DFT results

Calculations on In3BAs3Sb (space group Pmm2) with HSE yield a bulk modulus of 60 GPa. With r²SCAN+rVV10, we obtain for RbKS (space group #62) a bulk modulus of 22 GPa. With r²SCAN, we obtain for Hf2Ni3Pt3 (space group #47) a bulk modulus of 224 GPa. With r²SCAN, we obtain for La2Ir5B4 (space group #69) a bulk modulus of 218 GPa. Calculations on YTa2N4 (space group Cmcm) with r²SCAN yield a bulk modulus of 268 GPa. With PET-OMat-S (machine-learned potential), we obtain for Ta2Ru2CN (space group Pm) a bulk modulus of 216 GPa. With r²SCAN, we obtain for Sc3MgCo2 (space group #123) a bulk modulus of 72 GPa. With r²SCAN+rVV10, we obtain for YAlSe3 (space group #36) a bulk modulus of 31 GPa. With r²SCAN, we obtain for Fe3Pt7 (space group #12) a bulk modulus of 234 GPa. With PET-MAD, Reuss's bound at 300 K, on a structure that the potential relaxed and DFT didn't, we obtain for chalcopyrite copper gallium diselenide a bulk modulus of 61 GPa. Measurements on it find a bulk modulus of 71 GPa (chalcopyrite). Calculations on Hg4Se3Te (space group Pmm2) with GGA-PBEsol yield a bulk modulus of 49 GPa. With r²SCAN+U, we obtain for magnesioferrite (magnesium ferrite) a bulk modulus of 174 GPa. Measurements on MgFe2O4 (Fd-3m) find a bulk modulus of 170.5 GPa (spinel, 300 K, powder XRD equation of state).